Experimental results

CdF2 (Fm-3m, relative to CFCl₃, by magic-angle-spinning NMR, for F) was studied experimentally, and its NMR chemical shift equals -190.7 ppm.